Calculated properties

- 8H-SiC (P6_3mc, #186), under biaxial strain of +1% in the (0001) plane: GGA-PBEsol (remark: without LO-TO splitting) highest zone-center phonon 931 cm-1 [expt.: unstrained SiC (3-layer polytype, F-43m): highest zone-centre phonon = 795 cm⁻¹ (Raman)]
- orthorhombic Hf1 N1 Zr2 (Immm, #71), (010) slab, slab thickness = 8.8 Å: r2SCAN+SOC work function 3.40 eV
- hexagonal Ag1 Ga2 Ti2 Zn1 (P-6m2, #187), pressurized to 12 GPa: HSE density of states within about 0.2 eV of the Fermi level 0.361 states/eV per atom
- monoclinic Ag1 O6 Pt1 Sr2 (P2_1/c, #14): r²SCAN resistivity times mean free path along worst axis 70.0 ×10⁻¹⁶ Ω m², spin polarisation of current -100 %
- hexagonal Mn1 O3 Sr1 (P6_3mc, #186): r2SCAN+U electron density of states mass 3.3 m_e, effective density of conduction states at 300 K 1.5e+20 per cm³, distance to the next conduction band of its spin 0.00 eV, hole mass 2.0 m_e, hole density of states mass 2.0 m_e, effective density of valence states at 300 K 7.1e+19 per cm³
- triclinic C8H5ClN4 (P-1, #2): r2SCAN+rVV10 electron mass (at 3° from b) 2.1 m_e, electron mass (at 15° from the normal to the ab plane) 7.0 m_e, electron mass (at 17° from a) 10 m_e
- Na4CuAgAs2 (C2/m): r²SCAN calculated least direct gap 1.01 eV
- tetragonal Al2 Ca3 O6 (I4/mmm, #139), Ca vacancy, 4e position (0, 0, 0.18), grown under conditions most conducive to this defect: r2SCAN with HSE06 band edges (remark: further charges may be stable) formation energy with Fermi level at valence band top (charge -1) 3.43 eV, formation energy with Fermi level at valence band top (charge -2) 4.27 eV